According to rSCAN, 4H-zinc sulfide (P6_3mc, No. 186) (+1.6% biaxial (10-10) strain at constant perpendicular cell length) has a calculated minimum vertical band gap of 2.613 eV. In the lab, unstrained ZnS (4H, P63mc) shows a band gap of 3.85 eV. According to PBEsol, Mg3SeTe2 (Imm2) (+3% uniaxial strain along [100]) has a low-frequency dielectric constant of 7.9. At the HSEsol level, rock-salt LaP (Fm-3m) shows an E_f of -1.77 eV per atom. As measured, LaP (Fm-3m) has a formation enthalpy of -72.2 kcal/mol (NaCl type). At the r²SCAN level, Ti2ZnAl3 (Cmmm, No. 65) shows a plasma energy ħω_p (r2SCAN) of 3.99 eV, a r2SCAN resistivity of a square wire of width 8 nm at room temperature of 24.0 micro-ohm cm, a phonon-limited resistivity at 77 K from the Ziman formula (r2SCAN) of 1.45 micro-ohm cm, a phonon-limited temperature coefficient of resistivity α (300 K) of 0.40 % per K, a Drude momentum relaxation time at room temperature calculated with r²SCAN of 18.4 fs and a ρ_max/ρ_min over crystal directions in r2SCAN of 1.76. According to r²SCAN, CaNi5Ge3 (Cmcm, No. 63) has a V/N of 14.5 Å³/atom. According to PBEsol, B3As2Bi (P3m1, No. 156) has a K0 of 114 GPa. At the PBEsol+U level, a (010)-oriented Cs2AuCuO2 surface (C2/m, No. 12) (thickness t = 5.8 Å) (remark: doubtful: it includes the strain energy of another functional's geometry) shows a surface energy σ of 0.26 J m-2. According to r²SCAN, Ba2ScF7 (Immm) has a low-frequency dielectric constant of 17.5. According to PBEsol, wurtzite magnesium selenide (-1% (0001) biaxial strain) (remark: without LO-TO splitting) has a maximum zone-center phonon frequency (no LO-TO splitting) of 296 cm-1. According to r2SCAN+U, NaNi2SbO6 (R3, No. 146) has a total magnetic moment per atom of 0.20 Bohr magnetons per atom. At the PBE level, ScTa2B2O (Cmmm, No. 65) shows a volumetric mass density of 10.63 g/cm³, an energy relative to competing phases of 251 meV/atom, a cohesive energy of the solid of 7.28 eV per atom and a total DOS at the Fermi energy of 0.50 per eV per atom. According to PBEsol, L12 Pt3Cu has an electron-phonon resistivity at 300 K of 7.9 micro-ohm cm. At the GLLB-SC level, rock-salt strontium telluride (Fm-3m, No. 225) (+1.6% (001) biaxial strain) shows a calculated minimum vertical band gap of 4.122 eV. Measurements on unstrained SrTe (Fm-3m) find a smallest direct gap of 3.6 eV (optical spectroscopy). According to r²SCAN, manganese selenide (Pa-3, No. 205) has a volumetric mass density of 4.87 g/cm³, an energy relative to competing phases of 87 meV/atom and a cohesive energy of the solid of 3.73 eV per atom. Measurements on MnSe (cubic, Fm-3m) find a density of 5.45 g/cm³ (298 K). Measurements on MnSe (α, Fm-3m) find a cohesive energy of 697.5 kJ/mol (298 K, mass spectrometry). According to r²SCAN, LaPd2Si2 (I4/mmm, No. 139) has a calculated Eg of 0.00 eV. As measured, LaPd2Si2 (I4/mmm) has a band gap of 0 eV (a metal, no gap). According to PBE, cristobalite-type boron phosphate (I-4, No. 82) has an E_f of -2.32 eV per atom. At the r²SCAN level, CuAl(SO4)2 (C2/m, No. 12) shows a total magnetic moment per atom of 0.00 Bohr magnetons per atom. According to PBEsol, cubic NiP2 (Pa-3) has a V/N of 13.1 Å³/atom. Experimentally, NiP2 (C2/c) has a volume of 14.59 Å³/atom (diffraction). According to GW (G0W0@PBE), In2AlP3 (P3m1, No. 156) has a calculated minimum vertical band gap of 1.690 eV. At the r²SCAN level, HfAlCN (P3m1, No. 156) shows a volumetric mass density of 8.601 g/cm³, an average distance from each atom to its closest neighbor of 2.128 angstrom, an a of 3.070 angstrom, a c lattice constant of 5.475 angstrom and an average of the 6 shortest interatomic distances from the Al site of 2.194 angstrom. According to r2SCAN+U, iron carbonate (C2/c, No. 15) has a calculated Eg (direct) of 3.13 eV. According to PBE, copper manganese antimonide (P4/nmm, No. 129) has an E_f of 0.03 eV per atom. According to r2SCAN+rVV10 (on a learned potential's structures, which DFT didn't relax again where its forces were small, with any size correction from that potential's own relaxations), ordered Cs0.5Rb0.5H (Fm-3m, No. 225) (ion: H, by: vacancy, directions: 3) has a 3D H vacancy migration barrier of 0.22 eV. At the GW (G0W0@PBE) level, cubic diamond (carbon) (+1.6% [001] uniaxial strain) shows a calculated minimum vertical band gap of 7.178 eV. In the lab, unstrained C (diamond, Fd-3m) shows a smallest direct gap of 7.02 eV (single crystal, 295 K, reflectance).